Computed values

LiWS2 (P-1) was studied in r2SCAN, where its bulk modulus equals 91 GPa.

Br6 Sn1 Zr1 (P312, No. 149) was studied in HSE06, where its calculated least direct gap equals 2.91 eV.

Within PBEsol, WC-type tantalum nitride is found to have a volume of 10.6 Å³/atom. Experiment gives it a volume of 10.78 Å³/atom (diffraction).

Within r2SCAN, Ca1 Ge3 Ni1 Tm1 (Cmmm, No. 65) is found to have a formation energy of -0.70 eV/atom.